RbAgInBr6 [C2, no. 5] by r²SCAN+rVV10 => largest local spin moment inside an integration sphere 0.31 μ_B
LaAmCl4 [C2/c, no. 15] by r²SCAN+rVV10 => largest local spin moment inside an integration sphere 6.59 μ_B
Sr2CrO4 [P21/c] by r²SCAN+U => largest local spin moment inside an integration sphere 1.47 μ_B, energy of the lowest competing magnetic order relative to the lowest altermagnetic order -1.2 meV per magnetic atom
Fe2F5·2H2O [C2/c, no. 15] by r²SCAN+U => largest local spin moment inside an integration sphere 4.08 μ_B, splitting between spin-up and spin-down bands averaged over the top 1 eV of filled states 0.017 eV, average spin splitting in the lowest 1 eV of unoccupied states 0.007 eV, energy of the lowest competing magnetic order relative to the lowest altermagnetic order 0.3 meV per magnetic atom; vs expt.: Fe2F5(H2O)2 (phase not stated): ordered moment 2.8 μB (for Fe, 30 K, Fe3+, neutron powder diffraction)
CrTi3S6 [R-3, no. 148] by DFT (r2SCAN) => largest local spin moment inside an integration sphere 3.04 μ_B
PdRuCl6 [C2/m] by r²SCAN+rVV10 => largest local spin moment inside an integration sphere 1.20 μ_B
Mg3Fe2O7 [Cmc21] by r²SCAN+U => largest local spin moment inside an integration sphere 3.31 μ_B, energy of the lowest competing magnetic order relative to the lowest altermagnetic order -9.6 meV per magnetic atom
Cs2SrEuSb2 [P-4m2, no. 115] by r²SCAN+rVV10 => largest local spin moment inside an integration sphere 6.95 μ_B
ScTiSb [I4/mmm, no. 139] by DFT (r2SCAN) => largest local spin moment inside an integration sphere 1.08 μ_B, energy of the lowest competing magnetic order relative to the lowest altermagnetic order -72 meV per magnetic atom
CrNbO4 [Pbcn, no. 60] by r²SCAN+U => largest local spin moment inside an integration sphere 2.37 μ_B, energy of the lowest competing magnetic order relative to the lowest altermagnetic order -25 meV per magnetic atom
BiVSe2 [C2] by DFT (r2SCAN) => largest local spin moment inside an integration sphere 1.79 μ_B, energy of the lowest competing magnetic order relative to the lowest altermagnetic order -153 meV per magnetic atom
Co3Sb4O6F6 [R3] by r²SCAN+U => largest local spin moment inside an integration sphere 2.63 μ_B
Ru2MnSn [Fm-3m] by DFT (r2SCAN) => largest local spin moment inside an integration sphere 3.63 μ_B; vs expt.: ordered moment 3.4 μB (for Mn, 15 K, neutron powder diffraction)
Ag2IrF6 [P4_2/mnm, no. 136] by DFT (r2SCAN) => largest local spin moment inside an integration sphere 0.48 μ_B, energy of the lowest competing magnetic order relative to the lowest altermagnetic order -0.8 meV per magnetic atom
AgRuCl6 [R-3] by DFT (r2SCAN) => largest local spin moment inside an integration sphere 1.64 μ_B
PuCl4F [I4/m, no. 87] by r²SCAN+rVV10 => largest local spin moment inside an integration sphere 3.09 μ_B